DFT results

At the r2SCAN+rVV10 with HSE06 band edges level, trigonal Tm2O2S (0001)/orthorhombic Ag3PS4 (010) (remark: 4f levels left out) shows a valence offset (film less substrate) of -0.407 eV and a conduction offset (film less substrate) of 1.43 eV.
According to DFT (r2SCAN), NbS8Ta4 (P6_3/mmc) has a log moment slope with log volume of 1.67 and a hydrostatic bulk modulus of 93.6 GPa.
According to r2SCAN+rVV10, a film of trigonal GeO2 (10-10) on orthorhombic SrZnO2 (001) has a shortest distance across of 1.78 Å.
According to DFT (r2SCAN), Al3MgPt4Sr2 (P-4m2) has a states at the Fermi level per eV per atom of its element (Sr 4d) of 0.35, a states at the Fermi level per eV per atom of its element (Pt 5d) of 0.24 and a states at the Fermi level per eV per atom of its element (Al 3p) of 0.47.
According to PET-MAD-S 1.6 (machine-learned potential), BaGa2In2 (I4/mmm) (biaxially strained by +2.4% in the (110) plane) has an energy relative to the unstrained cell of 7.899 meV/atom and a mean in-plane stress, positive in tension of 1.935 GPa.
At the SCAN0 level, C4Cs2KPt2Rb (Cm) shows a calculated smallest direct gap of 2.649 eV.
According to DFT (r2SCAN), CoPt6Ti (P4/mmm) has a quadrupole coupling size (Co) of 9.25 MHz and a highest NQR line (Co) of 1.98 MHz.
According to DFT (r2SCAN), SbZnZr4 (P4/mcc) has an interband ε2 (3 eV) of 13 and an interband ε2 (5 eV) of 8.6.
According to DFT (r2SCAN), BiGaS6Ti2 (P2_1/m) has a states at the Fermi level per eV per atom of its element (Bi 6s) of 0.005, a states at the Fermi level per eV per atom of its element (Bi 6p) of 0.041, a states at the Fermi level per eV per atom of its element (Ga 4s) of 0.006, a states at the Fermi level per eV per atom of its element (Ga 4p) of 0.008, a states at the Fermi level per eV per atom of its element (Ti 3d) of 0.57 and a states at the Fermi level per eV per atom of its element (S 3p) of 0.030.
According to r2SCAN+rVV10, CrK3Se6Y2 (C2/m) has a site moments (Cr) of 3.02 μB.
At the DFT (r2SCAN) level, Mg2HfPd3 (P4/mmm) shows a resistivity times mean free path along worst axis of 11.0 ×10⁻¹⁶ Ω m².
At the r2SCAN with HSE06 band edges level, O_i in La3O6Y (R-3) (in the growth environment that most promotes this defect) shows a formation energy with Fermi level at valence band top (charge +2) of 1.67 eV, a formation energy with Fermi level at valence band top (charge +1) of 1.49 eV, a formation energy with Fermi level at valence band top (charge 0) of 1.48 eV, a formation energy with Fermi level at valence band top (charge -1) of 3.94 eV and a formation energy with Fermi level at valence band top (charge -2) of 5.47 eV.
According to DFT (r2SCAN), a disordered solid solution of B0.031Al0.969As (F-43m) has a formation energy of -0.6 eV/atom.
According to r2SCAN+rVV10, Hg5SeTe4 (R3m) has a states at the Fermi level per eV per atom of its element (Hg 5d) of 0.002, a states at the Fermi level per eV per atom of its element (Te 5s) of 0.00, a states at the Fermi level per eV per atom of its element (Te 5p) of 0.028 and a states at the Fermi level per eV per atom of its element (Se 4p) of 0.006.
At the r2SCAN+rVV10 level, CeITe (Pmmn) shows an electron effective mass of 20.00 m_e.
At the DFT (PBEsol) level, Cd5S3Se3Zn (P3m1) shows an electron effective mass of 0.09 m_e.
According to hybrid DFT (HSE06), orthoferrite FeO3Tb (remark: 4f moments left out) has a sizes of the largest moments within atomic spheres (Fe) of 3.98 μB. When FeO3Tb (Pnma) is measured, the ordered moment is 4.8 μB (for Fe, 97 K).
According to r2SCAN+rVV10, C13H20O3 (P-1) has a distance to the next valence band of 0.02 eV.
At the DFT (r2SCAN) level, Cl5O6Si2Sm3 (C2/m) (remark: 4f levels left out) shows an energy above hull of 12 meV/atom and a density of 3.97 g/cm³.
At the DD-r2SCANH with spin-orbit coupling level, chalcopyrite CuInTe2 shows a calculated band gap of 0.7 eV. In the lab, CuInTe2 (I-42d) shows a band gap of 1.06 eV.
At the r2SCAN+rVV10 level, AlGaSe4Zn (I-4) shows a formation energy of -0.9 eV/atom.
According to r2SCAN + spin-orbit coupling, holes in BaSrHf2O6 (I-42m) has a highest power factor over relaxation time (300 K) of 33 ×10¹⁰ W/(m K² s), a highest power factor over relaxation time (600 K) of 58 ×10¹⁰ W/(m K² s) and a highest power factor over relaxation time (900 K) of 69 ×10¹⁰ W/(m K² s).
At the r2SCAN+rVV10 level, melt-quenched amorphous Al0.87Mg0.13O1.44 (remark: a learned potential made the glass) shows an electronic dielectric constant of 2.78 and a static dielectric constant of 8.48.
According to r2SCAN+D4, Na2UO4 (Pbam) (+3% shear strain between [010] and [100]) has a calculated smallest direct gap of 2.144 eV.
At the DFT (r2SCAN) level, MnSe2Ti6 (P-62m) shows a mean Bader charge (Ti) of 0.92 e, a mean Bader charge (Mn) of -2.12 e and a mean Bader charge (Se) of -1.70 e.
According to DFT (r2SCAN), Mg8Zn2Al (Immm) has a nearest neighbours (Mg–Zn) of 2.80 Å, a nearest neighbours (Mg–Al) of 2.96 Å and a nearest neighbours (Mg–Mg) of 2.97 Å.
At the Boltzmann equation in PET-MAD, on a structure that the potential relaxed and DFT didn't level, ScSbTe3 (P3m1) (temperature: 300) shows a mean lattice thermal conductivity at 300 K by the Boltzmann equation in a learned potential of 2.26 W/(m K), a lattice thermal conductivity in its best direction at 300 K by the Boltzmann equation in a learned potential of 3.04 W/(m K), a lattice thermal conductivity in its worst direction at 300 K by the Boltzmann equation in a learned potential of 0.69 W/(m K), a ratio of the best direction's lattice thermal conductivity to the worst's at 300 K by the Boltzmann equation in a learned potential of 4.40, a mean lattice thermal conductivity with one isotope of each element at 300 K by the Boltzmann equation in a learned potential of 2.27 W/(m K) and a mean width of the phonons, as a share of their frequency, at 300 K by the Boltzmann equation in a learned potential of 2.41 %.
According to HSE06 + spin-orbit coupling, electrons in LuGaO3 (P63/mmc) has a highest power factor over relaxation time (300 K) of 2.4 ×10¹⁰ W/(m K² s), a highest power factor over relaxation time (600 K) of 6.7 ×10¹⁰ W/(m K² s) and a highest power factor over relaxation time (900 K) of 13 ×10¹⁰ W/(m K² s).
According to r2SCAN + spin-orbit coupling, conduction electrons in sulvanite (Cu3S4V) (remark: The undoped crystal's own electrons and holes change the coefficient by 10 μV/K or more up to 10¹⁹ per cm³ at 900 K, and the second set's often at heavier doping and lower temperature too. Those values hang on the gap, and on giving electrons and holes the same relaxation time. r2SCAN usually makes a gap too narrow. HSE06 gives these bands a gap of 2.01 eV) has a highest power factor over relaxation time (300 K) of 15 ×10¹⁰ W/(m K² s), a highest power factor over relaxation time (600 K) of 24 ×10¹⁰ W/(m K² s) and a highest power factor over relaxation time (900 K) of 27 ×10¹⁰ W/(m K² s).
According to DFT (r2SCAN), Ge6Ni7Sc4 (Im-3m) has an interband ε2 (3 eV) of 12 and an interband ε2 (5 eV) of 11.
According to DFT (r2SCAN), the (101) La2MgO4 surface (I4/mmm) (top layer O, then La, from the bulk band edges) has a surface ionization energy of 4.6 eV.
At the r2SCAN+rVV10 level, AgAuCl6 (C2/m) shows a mean Bader basin volume (Ag) of 18.4 Å³, a mean Bader basin volume (Au) of 21.7 Å³ and a mean Bader basin volume (Cl) of 27.3 Å³.